The atomic electron affinity of cerium is 58 kJ/mol. For sulfur, the atomic electron affinity is 200 kJ/mol. What is the atomic electron affinity of ytterbium? It is zero or negative, since the atom doesn't bind an extra electron. What is the atomic electron affinity of ruthenium? It is 101 kJ/mol.